ordered CuInSe1.5S0.5 (C2, No. 5)
functional: r²SCAN
enthalpy of formation: -0.6 eV atom⁻¹

delta-GaSe (P63mc)
functional: r2SCAN and r2SCAN+rVV10
remark: signs depend on the cell's orientation
Pockels tensor component r33: 0.15 pm/V
Pockels tensor component r51: 0.09 pm/V
Pockels tensor component r13: 0.07 pm/V

lead tetragermanate (C2, No. 5)
functional: r²SCAN
remark: signs depend on the cell's orientation
Pockels tensor component r32: -1.10 pm/V
Pockels tensor component r43: -0.77 pm/V

Y3Au3Ga8 (C2/m, No. 12)
functional: r²SCAN
CIE 1976 lightness: 81
CIELAB a*: -1
b*: 1
C* value in CIELAB color space: 2

Ba2TaO3N (Cmcm, No. 63)
functional: r²SCAN
absolute value of the nuclear quadrupole coupling constant of tantalum: 261 MHz
Ta NQR frequency ν_NQR (highest line): 50.2 MHz
principal EFG component V_zz at the N site: -2.54 ×10²¹ V/m²
asymmetry parameter η of the N EFG tensor: 0.20
absolute value of the nuclear quadrupole coupling constant of nitrogen: 1.25 MHz
N NQR frequency ν_NQR (highest line): 1.00 MHz

RbAcVS4 (P21/m, No. 11)
functional: r2SCAN+rVV10
energy above the convex hull: 53 meV/atom
cohesive energy E_c: 4.84 eV atom⁻¹
crystal density: 4.14 g/cc
energy of formation including the spin-orbit interaction: -1.706 eV atom⁻¹

amorphous Al49La34Ba17 oxide
functional: r2SCAN+rVV10
remark: a learned potential made the glass
mean Born effective charge (BEC) on aluminum atoms: 2.58 e
mean Born effective charge (BEC) on barium atoms: 2.68 e
mean Born effective charge (BEC) on lanthanum atoms: 3.90 e
mean Born effective charge (BEC) on oxygen atoms: -2.15 e

orthorhombic LaGaO3 (Pnma), La vacancy
functional: r2SCAN with HSE06 band edges
(+1/-2) transition level above the valence band: 1.14 eV
(+1/-2) transition level below the conduction band: 4.28 eV
(-2/-3) triple acceptor level above the valence band: 1.38 eV
(-2/-3) triple acceptor level below the conduction band: 4.04 eV

ZrBr2Cl2 (P2/c)
functional: r2SCAN+rVV10
hole effective mass along [101]: 1.3 m_0
m_h* along b: 4.1 m_0
hole effective mass along [10−1]: 25 m_0

ordered Sc0.6Ga0.4N (Immm, No. 71), (010) surface, 6.7 Å film
functional: GGA-PBEsol
computed smallest direct gap: 0.848 eV

ordered SnSe1.5S0.5 (R-3m, No. 166)
functional: r2SCAN+rVV10
energy above the convex hull: 10 meV/atom
cohesive energy E_c: 3.47 eV atom⁻¹
crystal density: 5.40 g/cc
energy of formation including the spin-orbit interaction: -0.448 eV atom⁻¹

B20 iron monosilicide
functional: r2SCAN+D3
highest zone-center phonon frequency with LO-TO splitting: 530 cm⁻¹

Sr2Ca2Zn (I4/mmm, No. 139)
functional: r²SCAN
reflectance trough wavelength: 460 nm
reflectance at the dip: 44 %

Sr3Al2Ge4 (C2/m, No. 12)
functional: HSE06 + SOC
intrinsic σ/τ at room temperature: 3.1 ×10¹⁸ per Ω m s
intrinsic σ/τ at 600 K: 5.2 ×10¹⁸ per Ω m s
intrinsic σ/τ at 900 K: 8.1 ×10¹⁸ per Ω m s

chiolite-type Na5Cr3F14
functional: HSE
computed min. direct gap: 5.11 eV

YbHg2 (P6/mmm, No. 191)
functional: r²SCAN
atomic volume: 24 Å³/atom
measured: YbHg2 (P-3m1): volume = 24.45 Å³/atom (diffraction)

ThP(100) on top of PtAl(110)
functional: r2SCAN+rVV10
work of separation: 2.61 J/m^2
shortest nearest-neighbour distance across the interface: 2.31 Å
ΔΦ (ThP relative to PtAl): -1.94 eV

ZrAu2 (I4/mmm, No. 139)
functional: GGA-PBEsol
lowest zone-center optical phonon frequency (negative if imaginary): 106.4 cm⁻¹

dittmarite-type KMgPO4·H2O, free holes
functional: HSE06 + SOC
remark: The holes are so heavy that they may hop rather than move in bands, which the calculation assumes
Seebeck coefficient (1e+18 cm⁻³ doping, 300 K): 861 μV K⁻¹
Seebeck coefficient (1e+19 cm⁻³ doping, 300 K): 662 μV K⁻¹
Seebeck coefficient (1e+20 cm⁻³ doping, 300 K): 464 μV K⁻¹
Seebeck coefficient (1e+21 cm⁻³ doping, 300 K): 267 μV K⁻¹

KGaI2 (Cm, No. 8)
functional: r2SCAN+rVV10 shifted to the HSE06 gap
589 nm refractive index for polarization 14° off the c-axis: 2.34
refractive index at 589 nm in a direction 10° from the a axis: 2.40
n_b(589 nm): 2.41

Pb3La2Sn3S12 (Pmc21, No. 26)
functional: r2SCAN+rVV10
crystal density: 5.72 g/cc
energy above the lowest-energy combination of other phases: 16 meV/atom
cohesive energy E_c: 4.33 eV atom⁻¹
measured: Pb3La2Sn3S12 (orthorhombic): density = 5.821 g/cm³ (calculated from lattice parameters)

ordered ZnSe0.8S0.2 (R3m, No. 160)
functional: r2SCAN+rVV10 with the gap of HSE06, with independent particles
maximum principal long-wavelength index of refraction: 2.43
WDD single-effective-oscillator energy E_o: 6.2 eV

Ba4SbSe2 (I41/amd)
functional: r2SCAN+rVV10
principal EFG component V_zz at the Ba site: -2.08 ×10²¹ V/m²
asymmetry parameter η of the Ba EFG tensor: 0.75
absolute value of the nuclear quadrupole coupling constant of barium: 11.9 MHz
Ba NQR frequency ν_NQR (highest line): 6.47 MHz
principal EFG component V_zz at the Sb site: 2.18 ×10²¹ V/m²
asymmetry parameter η of the Sb EFG tensor: 0.00

Cs2AgPuCl6 (Fm-3m)
functional: r2SCAN+rVV10
energy above the convex hull: 1 meV/atom
cohesive energy E_c: 3.75 eV atom⁻¹
crystal density: 4.43 g/cc
energy of formation including the spin-orbit interaction: -2.107 eV atom⁻¹